Simulation summary

Q: What does hybrid DFT (HSE06) give for Co1 Eu1 O1 Se1 in P6<sub>3</sub>mc, #186?
A: The theoretical band gap is 0.8 eV.

Task: estimate the hybrid DFT (HSE06) result for demicheleite-(Br) (BiSBr) in Pnma.
Answer: theoretical band gap 2.7 eV
In experiments on it, the band gap is 1.95 eV (experimental value quoted from Springer Materials).

Q: What does hybrid DFT (HSE06) give for C<sub>5</sub>H<sub>13</sub>Cl<sub>3</sub>N<sub>2</sub>Zn in P2<sub>1</sub>, #4?
A: The theoretical band gap is 6.7 eV.

Task: estimate the HSE06+D3 result for Bi3 Sb1 Se1 Te5 in R3m, #160 (under 2 GPa).
Answer: theoretical band gap 0.6 eV

Q: What does hybrid DFT (HSE06) give for K1 O24 P7 V4 in P-1, #2?
A: The theoretical band gap is 3.3 eV.

Q: What does r2SCAN+rVV10 give for Ca1 Cu1 Sc1 Te3 in P2<sub>1</sub>/m, #11?
A: The theoretical band gap is 0.4 eV.

Task: estimate the hybrid DFT (HSE06) result for AlB2-type titanium diboride (-1.2% isotropic strain within the (10-10) plane).
Answer: theoretical band gap 0.0 eV
As measured, unstrained TiB2 (P6/mmm) has a band gap of 0 eV (a metal, no gap).

Task: estimate the hybrid DFT (HSE06) result for Ge1 O3 Sn1 in R-3, #148.
Answer: theoretical band gap 3.8 eV

Task: estimate the hybrid DFT (HSE06) result for Co1 Ni1 Rh1 in I4mm, #107.
Answer: theoretical band gap 0.0 eV

Q: What does hybrid DFT (HSE06) give for a (110) slab of Ba1 Sr2 Zn1 (around 8 Å in thickness, indices relative to the ordered structure's axes, outermost Ba exchanged for Ca)?
A: The theoretical band gap is 0.0 eV.

Task: estimate the r2SCAN+rVV10 result for MnRh7Se36Cl24 in P1.
Answer: theoretical band gap 0.5 eV

Q: What does hybrid DFT (HSE06) give for Cl4 Mn1 Na1 Tl1 in P2<sub>1</sub>/m, #11?
A: The theoretical band gap is 4.9 eV.